CuGe6Tb2 [Amm2]; DFT (r2SCAN); field gradient Vzz (Cu): -1.07 ×10²¹ V/m²; field gradient's asymmetry (Cu): 0.28; quadrupole coupling size (Cu): 5.69 MHz; highest NQR line (Cu): 2.88 MHz
BaS2 [I4/mcm]; hybrid DFT (HSE06); computed band gap: 2.33 eV; vs measured: BaS2 (C2/c): band gap = 2.72 eV (nanostructure, diffuse reflectance)
Bi2CaLa3 [P-4m2]; r2SCAN+rVV10; electrons per atom (filled shells, La 5d): 2.3; band centre from the Fermi level (filled shells, La 5d): -1.54 eV; electrons per atom (filled shells, La 4f): 0.1; band centre from the Fermi level (filled shells, La 4f): -1.38 eV; electrons per atom (filled shells, Bi 6s): 1.6; band centre from the Fermi level (filled shells, Bi 6s): -10.93 eV
CsKPbF6 [P312]; DFT (r2SCAN); mean Bader basin volume (Cs): 38.2 Å³; mean Bader basin volume (K): 20.0 Å³; mean Bader basin volume (Pb): 13.2 Å³; mean Bader basin volume (F): 18.4 Å³